Simulation summary

Mg2Si (Fm-3m), +1.5% uniaxial strain along [001] by r2SCAN+rVV10 -> volume 21 Å³/atom; vs measured: unstrained Mg2Si (Fm-3m): volume 21.22 Å³/atom (diffraction)
CuIr (P4/mmm) by DFT-PBE -> volume 13 Å³/atom
marcasite-type OsP2 by DFT-PBEsol -> volume 15 Å³/atom; vs measured: volume 14.45 Å³/atom (120 K, diffraction)
LiAlSbN3 (P21) by r2SCAN+rVV10 -> volume 12 Å³/atom
antifluorite Na2Se (Fm-3m) by DFT (LDA) -> volume 25 Å³/atom; vs measured: volume 26.31 Å³/atom (diffraction)
TiAgPtRu (F-43m) by AM05 -> volume 15 Å³/atom
K3In7Cl10 (P1) by r2SCAN+rVV10 -> volume 32 Å³/atom
ReCrScB6 (Pmma) by DFT-PBE -> volume 9 Å³/atom